Computed values

Formula & Symmetry & Case & Theory & Remark & Result & measured \\
\hline
brookite titanium(IV) oxide (TiO2) & - & - & r2SCAN & - & isochoric heat capacity (50 K) 4.5 J/(mol K); isochoric heat capacity (100 K) 18.0 J/(mol K); isochoric heat capacity (200 K) 42.0 J/(mol K); isochoric heat capacity (298 K) 55.2 J/(mol K); isochoric heat capacity (600 K) 68.7 J/(mol K); isochoric heat capacity (1000 K) 72.6 J/(mol K) & heat capacity 53.7 J/(mol K) (brookite, 292 to 322 K) \\
Mn₃Rh₄Sb & I4/mmm & - & r2SCAN & - & energy above hull 0.0 meV/atom; cohesive energy 4.78 eV/atom; states at Fermi level 0.20 per eV per atom; unenhanced Sommerfeld coefficient 3.76 mJ/(mol K²); density 9.87 g/cm³; formation energy with spin-orbit coupling -0.525 eV/atom & - \\
Sc2Pt3Al & R-3m & - & r2SCAN & - & energy above hull 62 meV/atom; cohesive energy 6.00 eV/atom; states at Fermi level 0.45 per eV per atom; unenhanced Sommerfeld coefficient 6.36 mJ/(mol K²); density 11.5 g/cm³; formation energy with spin-orbit coupling -1.209 eV/atom & - \\
Tm₃Au₃Sb₄ & I4̄3d & - & r2SCAN & - & vibrational entropy (50 K) 81 J/(mol K); vibrational entropy (100 K) 201 J/(mol K); vibrational entropy (200 K) 357 J/(mol K); vibrational entropy (298 K) 453 J/(mol K); vibrational entropy (600 K) 625 J/(mol K); vibrational entropy (1000 K) 752 J/(mol K) & - \\
YAgGa & P6̄m2 & - & r2SCAN & - & energy above hull 15 meV/atom; cohesive energy 3.83 eV/atom; states at Fermi level 0.33 per eV per atom; unenhanced Sommerfeld coefficient 2.37 mJ/(mol K²); density 7.00 g/cm³ & - \\
BeSiSb₂ & I4̄2d & - & PBEsol & - & lowest optical phonon at the zone centre (negative if imaginary) 75.37 cm⁻¹; mean linear thermal expansion coefficient at 300 K 4.939 10⁻⁶/K; mean Grüneisen parameter at 300 K 0.633; heat capacity at constant pressure at 300 K 85.36 J/(mol K); entropy at 298.15 K 114.52 J/(mol K) & - \\
Li₃Y₂PaS₆ & C2/m & - & r2SCAN & - & energy above hull 48 meV/atom; cohesive energy 5.04 eV/atom; states at Fermi level 0.42 per eV per atom; unenhanced Sommerfeld coefficient 11.9 mJ/(mol K²); density 4.21 g/cm³; formation energy with spin-orbit coupling -1.952 eV/atom & - \\
CdPbP₂ & I4̄2d & - & r2SCAN & - & lowest optical phonon at the zone centre (negative if imaginary) 50.18 cm⁻¹; mean linear thermal expansion coefficient at 300 K 5.463 10⁻⁶/K; mean Grüneisen parameter at 300 K 0.651; heat capacity at constant pressure at 300 K 92.40 J/(mol K); entropy at 298.15 K 145.24 J/(mol K) & - \\
Sn₂PbSiO₈ & Cmmm & - & PBEsol & - & lowest optical phonon at the zone centre (negative if imaginary) 84.38 cm⁻¹; mean linear thermal expansion coefficient at 300 K 4.113 10⁻⁶/K; mean Grüneisen parameter at 300 K 0.866; heat capacity at constant pressure at 300 K 221.6 J/(mol K); entropy at 298.15 K 213.6 J/(mol K) & - \\
tantalum monoarsenide (TaAs) & I4₁md & - & r2SCAN & - & energy above hull 0.0 meV/atom; cohesive energy 6.05 eV/atom; states at Fermi level 0.05 per eV per atom; unenhanced Sommerfeld coefficient 0.22 mJ/(mol K²); density 12.25 g/cm³; formation energy with spin-orbit coupling -0.636 eV/atom & - \\
Sr₆ZrO₈ & Fm3̄m & - & r2SCAN & - & volume at 300 K 17.62 Å³/atom; density at 300 K 4.68 g/cm³; static bulk modulus 93 GPa; bulk modulus at 0 K 91 GPa; bulk modulus at 300 K 89 GPa; heat capacity at constant pressure at 300 K 328 J/(mol K) & - \\
TaNb3C2As2 & P3m1 & - & r2SCAN & - & energy above hull 24 meV/atom; cohesive energy 6.76 eV/atom; states at Fermi level 0.33 per eV per atom; unenhanced Sommerfeld coefficient 6.16 mJ/(mol K²); density 9.18 g/cm³; formation energy with spin-orbit coupling -0.733 eV/atom & - \\
B1 scandium monoantimonide (ScSb) & - & - & r2SCAN+rVV10 & - & energy above hull 0.0 meV/atom; cohesive energy 4.64 eV/atom; states at Fermi level 0.15 per eV per atom; unenhanced Sommerfeld coefficient 0.68 mJ/(mol K²); density 5.50 g/cm³; formation energy with spin-orbit coupling -1.132 eV/atom & cohesive energy 774 kJ/mol (heats of formation), formation enthalpy -224 kJ/mol (298 K, direct synthesis calorimetry) \\
Bi₅S₈ & F4̄3m & - & r2SCAN+rVV10 & - & energy above hull 138 meV/atom; cohesive energy 3.17 eV/atom; states at Fermi level 0.24 per eV per atom; unenhanced Sommerfeld coefficient 7.5 mJ/(mol K²); density 5.60 g/cm³; formation energy with spin-orbit coupling -0.175 eV/atom & - \\
BaPtAuSb₂ & P2₁/m & - & r2SCAN+rVV10 & - & energy above hull 95 meV/atom; cohesive energy 4.29 eV/atom; states at Fermi level 0.48 per eV per atom; unenhanced Sommerfeld coefficient 5.65 mJ/(mol K²); density 10.16 g/cm³; formation energy with spin-orbit coupling -0.730 eV/atom & - \\
Cu₄InGa & C2/m & - & r2SCAN & - & energy above hull 85 meV/atom; cohesive energy 3.47 eV/atom; states at Fermi level 0.28 per eV per atom; unenhanced Sommerfeld coefficient 3.96 mJ/(mol K²); density 8.51 g/cm³ & - \\
La₂Pt₃InGa₄ & P4̄m2 & - & r2SCAN & - & energy above hull 26 meV/atom; cohesive energy 4.83 eV/atom; states at Fermi level 0.49 per eV per atom; unenhanced Sommerfeld coefficient 11.6 mJ/(mol K²); density 10.27 g/cm³; formation energy with spin-orbit coupling -0.956 eV/atom & - \\
La₃AgAu & Cmcm & - & r2SCAN & - & energy above hull 41 meV/atom; cohesive energy 4.06 eV/atom; states at Fermi level 0.88 per eV per atom; unenhanced Sommerfeld coefficient 10.40 mJ/(mol K²); density 8.07 g/cm³; formation energy with spin-orbit coupling -0.454 eV/atom & - \\
Cu₂CoGa & F4̄3m & - & r2SCAN & - & energy above hull 61 meV/atom; cohesive energy 3.88 eV/atom; states at Fermi level 0.34 per eV per atom; unenhanced Sommerfeld coefficient 3.16 mJ/(mol K²); density 8.87 g/cm³ & - \\
CsPaF₆ & R3̄ & - & r2SCAN & - & vibrational entropy (50 K) 58.4 J/(mol K); vibrational entropy (100 K) 127.2 J/(mol K); vibrational entropy (200 K) 224.8 J/(mol K); vibrational entropy (298 K) 292.0 J/(mol K); vibrational entropy (600 K) 421.6 J/(mol K); vibrational entropy (1000 K) 521.6 J/(mol K) & - \\
TiAg₃ & P6₃/mmc & - & PBEsol+DMFT & - & electronic heat capacity coefficient γ 21.452 mJ/(mol K²) & - \\
Sc₃Cu₄Zn₂ & C2/m & - & r2SCAN & - & energy above hull 35 meV/atom; cohesive energy 3.67 eV/atom; states at Fermi level 0.59 per eV per atom; unenhanced Sommerfeld coefficient 12.60 mJ/(mol K²); density 6.04 g/cm³ & - \\
NbV₂Fe₃ & P4/mmm & - & r2SCAN & - & energy above hull 88 meV/atom; cohesive energy 4.98 eV/atom; states at Fermi level 0.74 per eV per atom; unenhanced Sommerfeld coefficient 10.44 mJ/(mol K²); density 7.54 g/cm³ & - \\
TiVN & P3m1 & - & PBEsol+DMFT & - & electronic heat capacity coefficient γ 2.793 mJ/(mol K²) & - \\
Ca₂PdGa₃ & Cm & - & r2SCAN, harmonic & - & ratio of the lowest phonon gap's upper edge to its lower (1 if there is no gap) by r2SCAN 1; zero-point energy by r2SCAN 26.2 meV per atom; vibrational entropy at 298 K by r2SCAN 220.8 J/(mol K) & - \\
Mn3V3Se8 & R-3m & - & r2SCAN & - & energy above hull 39 meV/atom; cohesive energy 4.05 eV/atom; states at Fermi level 0.62 per eV per atom; unenhanced Sommerfeld coefficient 20.3 mJ/(mol K²); density 5.14 g/cm³ & - \\
amorphous Ge16In12Se72 & - & - & r2SCAN+rVV10 & a learned potential made the glass & vibrational entropy at 300 K 4.97 k_B per atom; zero-point energy 26.4 meV/atom & - \\
(112̄0) Cr₄AuGeC₂ surface & P6̄m2 & 4.3 Å film & PBEsol+DMFT & - & electronic heat capacity coefficient γ 49.856 mJ/(mol K²) & - \\
Zr5Sn3Te & P63/mcm & - & r2SCAN & - & energy above hull 47 meV/atom; cohesive energy 5.19 eV/atom; states at Fermi level 0.32 per eV per atom; unenhanced Sommerfeld coefficient 6.75 mJ/(mol K²); density 7.69 g/cm³; formation energy with spin-orbit coupling -0.687 eV/atom & - \\
Pd₂Co₃Ni₂ & R3m & -2% biaxial strain in the (11-20) plane & PBEsol+DMFT & - & electronic heat capacity coefficient γ 172.62 mJ/(mol K²) & - \\
Ni₃Pt₄Cu & P4/mmm & at 2.5 GPa & PBEsol+DMFT & - & electronic heat capacity coefficient γ 51.032 mJ/(mol K²) & - \\
K₄La₃NpSe₈ & R3̄m & - & r2SCAN+rVV10 & - & vibrational entropy (50 K) 91 J/(mol K); vibrational entropy (100 K) 266 J/(mol K); vibrational entropy (200 K) 507 J/(mol K); vibrational entropy (298 K) 659 J/(mol K); vibrational entropy (600 K) 934 J/(mol K); vibrational entropy (1000 K) 1138 J/(mol K) & - \\